compound & symmetry & method & bulk modulus K [GPa] & observed \\
\hline
MgAgF$_4$ & P2$_1$/c & DFT-r2SCAN & 85 & - \\
Ru$_2$MgO$_6$ & P4$_2$/mnm & DFT-r2SCAN & 203 & - \\
InCuBr$_4$ & C2/m & optB88-vdW & 22 & - \\
KAuN$_4$O$_{12}$ & P2$_1$/c & DFT-r2SCAN & 11 & - \\
spinel manganese(II) chromite & - & r2SCAN+U & 187 & bulk modulus 212 GPa (powder, 300 K, synchrotron XRD in helium-loaded diamond-anvil cell) \\
Zn$_4$BeS$_4$Se & Imm2 & DFT-PBEsol & 79 & - \\
Sc$_6$GeS$_4$ & Cmcm & DFT-r2SCAN & 97 & - \\
Sn$_2$GaMg$_9$ & P4/mmm & DFT-r2SCAN & 47 & - \\